Computed values

We ran DFT-PBEsol on monoclinic Pt$_2$NiAgCo$_8$ [P2/m] (uniaxially strained by +1% along [010]) and found that its lattice constant a is 5.134 Å, its lattice constant b is 3.597 Å, its lattice constant c is 8.115 Å, its density is 11.99 g/cm³, its mean distance to the nearest neighbour is 2.450 Å and its shortest distance from Ag to its first shell of neighbours is 2.567 Å.
We ran DFT-r2SCAN on orthorhombic Sc$_3$As$_2$S [Immm] (-1% (100) biaxial strain) and found that its lattice constant a is 3.834 Å, its lattice constant b is 5.340 Å, its lattice constant c is 11.32 Å, its density is 4.538 g/cm³, its mean distance to the nearest neighbour is 2.670 Å and its shortest distance from Sc to its first shell of neighbours is 2.670 Å.
We ran r2SCAN0 on monoclinic Ba(IO$_3$)$_2$·H$_2$O [C2/c] and found that its lattice constant a is 13.150 Å, its lattice constant b is 8.018 Å, its lattice constant c is 8.958 Å and its cell angle β is 131.24 degrees. Experimentally, it has b = 7.981 Å (single crystal, 295 K, single-crystal X-ray diffraction, on the paper's own axes).
We ran DFT-r2SCAN on Cu2Sn3Pb [Pn-3m] and found that its lattice constant a is 6.498 Å, its density is 8.356 g/cm³ and its mean distance to the nearest neighbour is 2.814 Å.
When Heusler Ru$_2$MnSi is calculated with DFT-HSE06, the lattice constant a is 5.887 Å. When it is measured, a = 5.887 Å (L21, 298 K).
When tetragonal Hf$_5$TiC$_6$ [P4/mmm] is calculated with DFT-r2SCAN, the lattice constant a is 3.255 Å and the lattice constant c is 13.75 Å.
When hexagonal Ba$_2$AgAuSb$_2$ [P$\bar{6}$m2] is calculated with DFT-r2SCAN, the lattice constant a is 4.827 Å and the lattice constant c is 9.381 Å.
When the Te$_\text{Sb}$ defect (site 3 of 3) in triclinic Ga$_6$PAs$_2$Sb$_3$ [P1] (1-in-6 replacement) is calculated with DFT-r2SCAN, the lattice constant a is 4.191 Å, the lattice constant b is 7.203 Å, the lattice constant c is 11.00 Å, the mean distance from the doped site to its 4 nearest neighbours is 2.733 Å and the change in volume per atom is 1.371 %.
We ran DFT-r2SCAN on Cd3Hg4STe6 [R3m] and found that its lattice constant a is 4.583 Å, its lattice constant c is 78.42 Å, its density is 6.764 g/cm³ and its mean distance to the nearest neighbour is 2.783 Å.
We ran LAK on NaOsO3 [Pnma] and found that its lattice constant a is 5.411 Å, its lattice constant b is 7.596 Å and its lattice constant c is 5.336 Å. Experimentally, it has a = 5.384, b = 7.58, c = 5.328 Å (synchrotron powder XRD, on the paper's own axes).
We ran DFT-PBEsol on tetragonal Re$_4$Fe$_2$PtNi$_3$ [P4mm] and found that its lattice constant a is 3.068 Å, its lattice constant c is 13.40 Å, its density is 16.16 g/cm³ and its mean distance to the nearest neighbour is 2.536 Å.
When monoclinic Sc$_4$AsS$_4$ [C2/m] is calculated with DFT-r2SCAN, the lattice constant a is 12.44 Å, the lattice constant b is 3.727 Å, the lattice constant c is 9.176 Å, the density is 3.460 g/cm³, the mean distance to the nearest neighbour is 2.577 Å and the β of the conventional cell is 120.2 °.
We ran r2SCAN+D3(BJ) on ε-indium monoselenide (+1.2% (0001) biaxial strain) and found that its lattice constant a is 4.072 Å, its lattice constant c is 16.71 Å, its density is 5.365 g/cm³, its mean distance to the nearest neighbour is 2.656 Å, its shortest distance from In to its first shell of neighbours is 2.656 Å and its longest distance from In to its first shell of neighbours is 2.789 Å. In the lab, unstrained InSe (P-6m2) shows a = 4.005, c = 16.64 Å (X-ray diffraction). In the lab, unstrained InSe (rhombohedral, R3m) shows a density of 5.59 g/cm³.
We ran DFT-r2SCAN on monoclinic ordered Sr$_{0.5}$Ca$_{0.5}$N$_2$ [C2] (under an applied pressure of 4 GPa) and found that its lattice constant a is 6.339 Å, its lattice constant b is 3.970 Å, its lattice constant c is 6.562 Å, its density is 3.810 g/cm³, its mean distance to the nearest neighbour is 1.607 Å and its shortest distance from N to its first shell of neighbours is 1.234 Å.
We ran DFT-PBEsol on NdTlSe2 [R-3m] (remark: not the ground state) and found that its lattice constant a is 4.237 Å, its lattice constant c is 22.53 Å, its density is 7.205 g/cm³, its mean distance to the nearest neighbour is 3.003 Å and its shortest distance between two atoms is 2.913 Å. As measured, NdTlSe2 (R-3m) has a = 4.32, c = 23.07 Å (α-NaFeO2 type).
We ran DFT-r2SCAN on triclinic Ga$_2$Al$_2$N$_3$As [P1] and found that its lattice constant a is 3.328 Å, its lattice constant b is 5.878 Å and its lattice constant c is 11.41 Å.